We ran r²SCAN with HSE06 band edges on Se on the O site (SeO) in HfO₂ (Pca2₁) (Wyckoff position 4a at (0.13, 0.43, 0.36), chemical potentials most favourable to the defect) (remark: further charges may be stable) and found that its formation energy in the +4 charge state with the Fermi level at the valence band maximum is -3.13 eV, its formation energy in the +3 charge state with the Fermi level at the valence band maximum is -1.38 eV and its formation energy in the 0 charge state with the Fermi level at the valence band maximum is 3.45 eV.
We ran r²SCAN+rVV10 on NaCdIrCl₆ (P-31c) and found that its formation energy per atom is -1.28 eV/atom.
When AlPS₄ (P2₁/c) is calculated with r²SCAN+rVV10, the hydrostatic pressure coefficient of the energy gap is -119 meV/GPa, the calculated hydrostatic deformation potential of the gap (dE_g/dlnV) is 1.88 eV, the calculated aV (lowest direct gap) is 1.81 eV and the K is 15.7 GPa.
When MgHgSeTe (R3m) is calculated with PET-OMAD-S (machine-learned potential), the elastic constant C44 is 9.18 GPa, the Poisson's ratio (Voigt–Reuss–Hill average) is 0.381, the longitudinal acoustic velocity (polycrystalline average) is 3.049 km/s, the transverse wave speed cT in a polycrystalline solid is 1.339 km/s and the Debye temperature derived from elastic moduli is 144.0 K.
When SmRh2 (Fd-3m) is calculated with DFT (r2SCAN), the closest Rh–Rh contact distance is 2.67 Å and the minimum Sm–Rh interatomic distance is 3.13 Å.
We ran DFT-PBEsol on rutile MoO₂ (P4₂/mnm) (+0.75% (110) biaxial strain) and found that its volume per atom is 11.4 A^3/atom. Experiment gives unstrained MoO2 (P42/mnm) a volume of 11.02 Å³/atom (diffraction).
When ScPdCuAl (F-43m) is calculated with DFT (r2SCAN), the mean Sc Bader volume is 10.1 Å3, the mean Pd Bader volume is 23.4 Å3, the mean Cu Bader volume is 17.1 Å3 and the mean Al Bader volume is 10.9 Å3.
We ran r²SCAN+rVV10 on SrCa₂ScSe₄ (P2/m) and found that its volume per atom is 25.2 A^3/atom.